{"formula": "rhombohedral intermetallic BaPdAgAu", "sg": "R3m", "xc": "DFT (r2SCAN)", "quadrupole coupling size (Pd) [MHz]": 164, "highest NQR line (Pd) [MHz]": 49.3, "field gradient Vzz (Ag) [×10²¹ V/m²]": 12.7, "field gradient's asymmetry (Ag)": 0.00}
{"formula": "orthorhombic Cs5SbO", "sg": "Immm", "xc": "r2SCAN+rVV10", "electron effective mass [m_e]": 0.26}
{"formula": "rhombohedral intermetallic Ta4Nb3", "sg": "R-3m", "xc": "DFT (r2SCAN)", "resistivity from phonons at 300 K (in the basal plane) [μΩ cm]": 19.48, "resistivity from phonons at 300 K (along c) [μΩ cm]": 20.03, "electron-phonon coupling constant λ": 1.156, "electrons' mean free path at 300 K [nm]": 2.698}
{"formula": "Bi2Te7Cl8", "sg": "P-1", "xc": "r2SCAN+rVV10", "energy above hull [meV/atom]": 0.0, "cohesive energy [eV/atom]": 2.66, "density [g/cm³]": 5.11, "formation energy with spin-orbit coupling [eV/atom]": -0.658}
{"formula": "hexagonal intermetallic Cs2RbBi", "sg": "P63/mmc", "xc": "r2SCAN+rVV10", "formation energy [eV/atom]": -0.52}
{"formula": "cubic scandium magnesium oxide Sc3MgO (111) surface", "sg": "Pm-3m", "case": "Sc3Mg termination above O", "xc": "DFT (r2SCAN)", "work function [eV]": 3.98}
{"formula": "rhombohedral ZnHg3S2Te2", "sg": "R3m", "xc": "PET-MAD-S 1.6 (machine-learned potential)", "lowest optical phonon at the zone centre (negative if imaginary) [cm⁻¹]": 18.08}
{"formula": "orthorhombic intermetallic Ta4Rh5Ga", "sg": "Pmmm", "xc": "DFT (r2SCAN)", "interband ε2 (0.5 eV)": 73, "interband ε2 (0.75 eV)": 47, "interband ε2 (1 eV)": 33, "interband ε2 (1.25 eV)": 23, "interband ε2 (1.5 eV)": 23, "interband ε2 (2 eV)": 24}
{"formula": "rhombohedral beryllium zinc sulfide BeZn4S5", "sg": "R3m", "xc": "mBEEF", "remark": "doubtful: it includes the strain energy of another functional's geometry", "formation energy [eV/atom]": -0.92}
{"formula": "perovskite KCoF3", "sg": "Pm-3m", "xc": "PBE+D3", "remark": "without LO-TO splitting", "highest zone-center phonon [cm-1]": 402, "measured": "highest zone-centre phonon = 423 cm⁻¹ (at room temperature, by infrared reflectivity, on a single crystal)"}
{"formula": "monoclinic intermetallic NiAuZn4", "sg": "C2/m", "xc": "DFT (r2SCAN)", "resistivity times mean free path along worst axis [×10⁻¹⁶ Ω m²]": 9.55}
{"formula": "a-Ge0.09As0.39Se0.52", "xc": "r2SCAN+rVV10", "remark": "a learned potential made the glass", "mean Born charge (As) [e]": 1.08, "mean Born charge (Ge) [e]": 2.39, "mean Born charge (Se) [e]": -1.22}
{"formula": "hexagonal titanium tantalum boride TiTa4B10", "sg": "P6/mmm", "case": "spin-orbit: if heavy", "xc": "Eliashberg theory (on r2SCAN's linear response, with PBEsol's spin-orbit correction)", "superconducting temperature by isotropic Eliashberg theory in r2SCAN, with any correction for spin-orbit coupling [K]": 6.0, "superconducting temperature by anisotropic Eliashberg theory in r2SCAN, with any correction for spin-orbit coupling [K]": 6.6, "electron-phonon coupling λ": 0.66, "logarithmic mean energy of the phonons that couple [meV]": 27.5, "Sommerfeld coefficient γ in r2SCAN, with any correction for spin-orbit coupling [mJ/(mol K²)]": 15.85, "London penetration depth without defects in r2SCAN, with any correction for spin-orbit coupling [nm]": 35}
{"formula": "SnSeO", "sg": "P31", "xc": "PET-MAD-S 1.6 (machine-learned potential)", "elastic constant C44 [GPa]": 17.42, "Poisson's ratio (Hill average)": 0.275, "longitudinal speed of sound in a polycrystal [km/s]": 2.877, "transverse speed of sound in a polycrystal [km/s]": 1.604, "elastic Debye temperature [K]": 181.2}
{"formula": "orthorhombic intermetallic YRhPd4", "sg": "Cmmm", "xc": "DFT (r2SCAN)", "electrons per atom (filled shells, Y 4d)": 1.7, "band centre from the Fermi level (filled shells, Y 4d) [eV]": -2.58, "electrons per atom (filled shells, Pd 4d)": 9.3, "band centre from the Fermi level (filled shells, Pd 4d) [eV]": -2.95, "electrons per atom (filled shells, Rh 4d)": 8.3, "band centre from the Fermi level (filled shells, Rh 4d) [eV]": -2.16}
{"formula": "GeSSe", "sg": "No. 14", "case": "dysprosium replacing germanium, in the growth that favours it most", "xc": "r2SCAN+rVV10 with HSE06 band edges", "formation energy with Fermi level in mid gap [eV]": 1.99}